[an estimate of Ce³⁺'s light (PBEsol ΔSCF and a learned potential's force constants, scaled to measurement)] Gd1 I4 Na1 (P2/m): estimated energy of Ce³⁺'s 5d-4f emission = 2.91 eV